Calculated properties

BaPt₄O₈ (No. 166) | r²SCAN (remark: doubtful: a missing or small moment may come from starting with too little spin, or none) | calculated E_gap: 0.00 eV
chalcopyrite CuAlS2 (I-42d), +1% biaxial strain in the (001) plane, other dimensions held | r²SCAN | harmonic mean of the directional hole effective masses: 0.901 mₑ | E_strain: 1.920 meV/atom | average of the two in-plane principal stresses (tension taken as positive): 1.808 GPa [measured: unstrained CuAlS2 (I-42d): hole mass 1.1 m_e (single crystal, heavy holes, topmost valence band V1, from exciton translation mass 1.0-1.3, exciton reflectivity analysis)]
CrMnZn (Imm2) | r²SCAN | intraband plasma frequency: 3.52 eV | Fermi-surface rms average of v_F: 4.83 ×10⁵ m/s | λ × ρ_0: 21.8 ×10⁻¹⁶ Ω m² | smallest principal plasma frequency: 1.14 eV | largest principal plasma frequency: 4.93 eV | figure of merit ρλ along the optimal transport axis: 10.3 ×10⁻¹⁶ Ω m²
Ba₂ZrTiS₆ (No. 225) | MACE-MPA-0 (machine-learned potential) | VRH shear modulus G: 33.35 GPa | E_VRH: 85.08 GPa | C11: 116.9 GPa | C12: 36.29 GPa | C44: 29.39 GPa | Poisson's ratio (Hill): 0.276
Ag₂CdSnTe₄ (No. 121), free carriers (electrons) | r2SCAN+SOC (remark: The undoped crystal's own electrons and holes change the coefficient by 10 μV/K or more up to 10¹⁸ per cm³ at 300 K, up to 10¹⁹ at 600 K and up to 10¹⁹ at 900 K, and the second set's often at heavier doping and lower temperature too. Those values hang on the gap, and on giving electrons and holes the same relaxation time. r2SCAN usually makes a gap too narrow. HSE06 gives these bands a gap of 0.38 eV) | S (600 K, doping 1e+18 cm⁻³): -105 μV K⁻¹ | S (600 K, doping 1e+19 cm⁻³): -167 μV K⁻¹ | S (600 K, doping 1e+20 cm⁻³): -112 μV K⁻¹
α-AgSbS2 (C2/c), electrons | r2SCAN+SOC | S (300 K, doping 1e+18 cm⁻³): -526 μV K⁻¹ | S (300 K, doping 1e+19 cm⁻³): -330 μV K⁻¹ | S (300 K, doping 1e+20 cm⁻³): -152 μV K⁻¹
Ni₃ZnAl₂ (No. 123) | r²SCAN | mass per unit volume: 7.02 g/cc | signed distance to the hull of all other phases (positive above): -1 meV/atom | cohesive energy: 4.30 eV per atom | N(E_F): 0.45 per eV per atom
Ca₂Sn₃O₈ (No. 12) | HSE | calculated minimum direct energy gap: 4.60 eV | calculated band gap in the presence of spin-orbit coupling: 4.33 eV | calculated min. direct gap (incl. SOC): 4.61 eV
RbAgMnSe₂ (No. 67) | r2SCAN+SOC | MAE density: 0.18 MJ/m³ | magnetic anisotropy ΔE: 0.15 meV per magnetic atom
LiHg₂AlS₄ (No. 82) | r²SCAN | E_hull: 20 meV/atom | cohesive energy: 3.08 eV per atom | mass per unit volume: 5.19 g/cc | spin-orbit-corrected formation energy per atom: -0.844 eV per atom
MnCo8 (I4/mmm) | r²SCAN | real part ε_1 of the complex permittivity for 633 nm light: -8.9 | imaginary relative permittivity (2nk) at 633 nm: 24
La2PdPt4Si3 (P-4m2) | r²SCAN | intraband plasma frequency: 4.20 eV | Fermi-surface rms average of v_F: 4.68 ×10⁵ m/s | λ × ρ_0: 14.3 ×10⁻¹⁶ Ω m² | smallest principal plasma frequency: 2.55 eV | largest principal plasma frequency: 4.82 eV | figure of merit ρλ along the optimal transport axis: 11.0 ×10⁻¹⁶ Ω m²
Cd₃O₂Se (No. 63), (001) surface | r2SCAN+rVV10 (remark: perhaps lowered by a distortion) | surface energy per unit area: 0.57 J/m²
Mg₂Hg₂Se₃Te (No. 160) | PET-OMat-S (machine-learned potential) | ΔE_f: -0.68 eV per atom
V2MoSe6 (P-6m2), +2% uniaxial strain along [11-20] | rev-vdW-DF2 | average volume per atom: 21.0 Å³/atom
BaAl₄O₇ (No. 31), at 300 K | r²SCAN | third-order anharmonic force in classically sampled thermal configurations as a percent of the harmonic force: 15 | percentage contribution of four-phonon processes to the scattering of heat-carrying phonons: 10 | tunnelling contribution as a percentage of thermal conductivity: 17
Cs₃ScAs₂ (No. 72) | r2SCAN+rVV10 | electron DOS mass m_de: 0.52 mₑ | 300 K effective density of conduction-band states N_C: 9.5e+18 per cm³ | energy separation to the next conduction band: 0.34 eV | m_h*: 0.71 mₑ | density of states effective mass of holes: 1.1 mₑ | 300 K effective density of valence-band states N_V: 2.8e+19 per cm³
cubic FeCo(110) on tetragonal Pt₂Si(112) | r2SCAN+rVV10 | interface separation energy: 4.16 J/m² | minimum atom–atom distance between film and substrate: 2.42 angstrom | ΔΦ (FeCo relative to Pt₂Si): -0.285 eV
CdO (No. 225) | HSE | calculated E_gap: 0.90 eV [measured: band gap 0.84 eV (100 K, thermoreflectance)]
KPbGaF₆ (No. 149) | HSE | calculated minimum direct energy gap: 6.00 eV | calculated band gap in the presence of spin-orbit coupling: 5.40 eV | calculated min. direct gap (incl. SOC): 5.69 eV
Na3Ce3ThS8 (R-3m) | r2SCAN+rVV10 shifted to the HSE06 gap | long-wavelength limit of the optical refractive index n_∞: 2.08 | clamped-ion dielectric permittivity ε(∞): 4.31 | refractive index at 589 nm: 2.14 | long-wavelength birefringence: 0.141 | refractive-index anisotropy at 589 nm: 0.160 | Abbe value: 23
SrAl₂O₄ (No. 178) | r²SCAN | effective mass of electrons in the (001) plane: 0.45 mₑ | electron mass parallel to the c-axis: 0.44 mₑ
DyZnAl (P63/mmc) | r²SCAN (remark: metallic, and in good metals electrons carry most of the heat) | Pugh ratio (K/G): 1.29 | P-wave velocity V_P: 4.77 km/s | shear-wave speed c_s: 2.94 km/s | average sound velocity: 3.25 km/s | Debye characteristic temperature: 354 K | minimum lattice thermal conductivity: 0.79 W m-1 K-1
amorphous Ti₀.₈₆Ta₀.₁₄O₂.₀₇ | r2SCAN+rVV10 (remark: a learned potential made the glass) | mass density ρ_m: 4.623 g/cc | elastic modulus (E): 124.727 GPa | ⟨CN_cation⟩: 5.653 | mean bond length: 1.942 angstrom | formation energy: -3.246 eV per atom
Cs₂S₂O₆ (No. 186) | r²SCAN | G-modulus: 8.3 GPa | elastic modulus (E): 20.9 GPa | Poisson ratio (ν): 0.26 | mass per unit volume: 3.47 g/cc | bulk modulus (K): 13.1 GPa | universal anisotropic index: 0.50 [measured: Cs2S2O6 (hexagonal K1_2, P6322): density 3.49 g/cm³; Cs2S2O6 (hexagonal): shear modulus 7.66 GPa (293 K, Hill average of single-crystal constants, optical), bulk modulus 14.97 GPa (293 K, adiabatic, Hill average of single-crystal constants, optical)]
Cu₃Sc₂(SeO₃)₆ (No. 14) | r2SCAN+U | average volume per atom: 14.3 Å³/atom
K₄PH (No. 15) | r2SCAN+rVV10 | n(K 3p) per atom summed over filled states: 6.0 | band center ε_3p − E_VBM of occupied K states: -14.80 eV | n(P 3p) per atom summed over filled states: 4.7 | band center ε_3p − E_VBM of occupied P states: -0.37 eV | n(H 1s) per atom summed over filled states: 1.6 | band center ε_1s − E_VBM of occupied H states: -2.58 eV
MnFeSi2 (P21), (001) surface, ending in MnSi over MnSi | r²SCAN | work function φ: 4.32 eV
Ti6AgIn5 (Cmmm) | r²SCAN | ΔE_f: -0.24 eV per atom
CrCoRh₄Ga₂ (No. 123) | r²SCAN | Rh-site field-gradient asymmetry parameter: 0.76
SrCu₂O₃ (No. 65), at 600 K | r²SCAN | 50% quantile of the κ_L-weighted phonon frequency distribution: 77 cm⁻¹ | 90% quantile of the κ_L-weighted phonon frequency distribution: 258 cm⁻¹
cubic Mg₂Ge(110) on orthorhombic Sr₂Si(100) | r2SCAN+rVV10 | interface separation energy: 1.09 J/m² | minimum atom–atom distance between film and substrate: 2.56 angstrom | interface dipole (ID): 1.60 eV